Calculated properties

Compound & Symmetry & Case & Functional & Remark & Result & expt. \\
\hline
Ni2AuIn & P4/mmm & - & DFT (r2SCAN) & metallic, and in good metals electrons carry most of the heat & PBEsol Wiedemann-Franz electronic thermal conductivity κ_el at 300 K 66 W/(m·K); Pugh's ductility index (B/G) 2.51; longitudinal wave velocity 4.50 km s⁻¹; transverse speed of sound 2.30 km s⁻¹; Debye sound velocity v_D 2.57 km s⁻¹; T_Debye 315 K; glass limit of κ_lat 0.86 W/(m·K) & - \\
ferrite (Fe) & - & - & DFT (r2SCAN) & metallic, and in good metals electrons carry most of the heat & PBEsol Wiedemann-Franz electronic thermal conductivity κ_el at 300 K 120 W/(m·K); Pugh's ductility index (B/G) 2.60; longitudinal wave velocity 5.78 km s⁻¹; transverse speed of sound 2.92 km s⁻¹; Debye sound velocity v_D 3.27 km s⁻¹; T_Debye 428 K; glass limit of κ_lat 1.2 W/(m·K) & longitudinal speed of sound 5950 m/s (polycrystal, electrolytic), transverse speed of sound 3240 m/s (293 K), mean speed of sound 3.488 km/s (Debye velocity from nuclear resonant inelastic x-ray scattering), Debye temperature 460 K (calorimetric, fit at T near theta/2) \\
La2Au3GaAl4 & P-4m2 & - & DFT (r2SCAN) & metallic, and in good metals electrons carry most of the heat & κ_e (Wiedemann–Franz, 300 K) 38 W/(m·K); Pugh's ductility index (B/G) 2.19; longitudinal wave velocity 4.34 km s⁻¹; transverse speed of sound 2.31 km s⁻¹; Debye sound velocity v_D 2.59 km s⁻¹; T_Debye 281 K; glass limit of κ_lat 0.66 W/(m·K) & - \\
Y₃TaN₄ & Cmmm & - & DFT (r2SCAN) & metallic, and in good metals electrons carry most of the heat & PBEsol Wiedemann-Franz electronic thermal conductivity κ_el at 300 K 33 W/(m·K); Pugh's ductility index (B/G) 1.38; longitudinal wave velocity 7.21 km s⁻¹; transverse speed of sound 4.38 km s⁻¹; Debye sound velocity v_D 4.83 km s⁻¹; T_Debye 609 K; glass limit of κ_lat 1.6 W/(m·K) & - \\
Zr₆Si₂P & P6̄2m & - & DFT (r2SCAN) & metallic, and in good metals electrons carry most of the heat & κ_e (Wiedemann–Franz, 300 K) 25 W/(m·K); Pugh's ductility index (B/G) 1.68; longitudinal wave velocity 6.39 km s⁻¹; transverse speed of sound 3.68 km s⁻¹; Debye sound velocity v_D 4.09 km s⁻¹; T_Debye 453 K; glass limit of κ_lat 1.1 W/(m·K) & - \\
monoclinic CoGe & - & absolute temperature 300 K & DFT (r2SCAN) & metallic, and in good metals electrons carry most of the heat; the lattice part leaves out scattering by electrons, so may be too high & κ_e (Wiedemann–Franz, 300 K) 49 W/(m·K); lattice contribution to the thermal conductivity parallel to a 3.5 W/(m·K); lattice thermal conductivity along the b axis 5.4 W/(m·K); κ_lat (c axis) 4.9 W/(m·K) & - \\
NbGa3 & I4/mmm & - & DFT (r2SCAN) & metallic, and in good metals electrons carry most of the heat & κ_e (Wiedemann–Franz, 300 K) 29 W/(m·K); Pugh's ductility index (B/G) 1.39; longitudinal wave velocity 5.78 km s⁻¹; transverse speed of sound 3.50 km s⁻¹; Debye sound velocity v_D 3.87 km s⁻¹; T_Debye 461 K; glass limit of κ_lat 1.1 W/(m·K) & - \\
delta-Ni₂Al₃ & - & - & DFT (r2SCAN) & metallic, and in good metals electrons carry most of the heat & κ_e (Wiedemann–Franz, 300 K) 150 W/(m·K); Pugh's ductility index (B/G) 1.46; longitudinal wave velocity 7.57 km s⁻¹; transverse speed of sound 4.53 km s⁻¹; Debye sound velocity v_D 5.02 km s⁻¹; T_Debye 627 K; glass limit of κ_lat 1.6 W/(m·K) & - \\